Computed values

1. Li2Si (space group No. 139): r2SCAN meta-GGA formation enthalpy -0.14 eV/atom
2. Cd2NpI8 (space group C2/m): r2SCAN+rVV10 formation enthalpy -0.82 eV/atom
3. InSb2Te (space group P4/mmm): DFT-LDA formation enthalpy -0.11 eV/atom
4. Ti3CBi (space group No. 63): r2SCAN meta-GGA formation enthalpy -0.59 eV/atom
5. Pb2SeS (space group P-3m1), 3 + 3 superlattice: DFT (PBEsol) formation enthalpy -0.55 eV/atom
6. Co2Pd2AsP (space group No. 99): r2SCAN meta-GGA formation enthalpy -0.42 eV/atom
7. In2CdF4 (space group No. 139): r2SCAN+rVV10 formation enthalpy -2.17 eV/atom
8. Y-123 (Ba2YCu3O7): r2SCAN meta-GGA formation enthalpy -2.06 eV/atom; vs experiment: formation enthalpy = -2660 kJ/mol (solution calorimetry)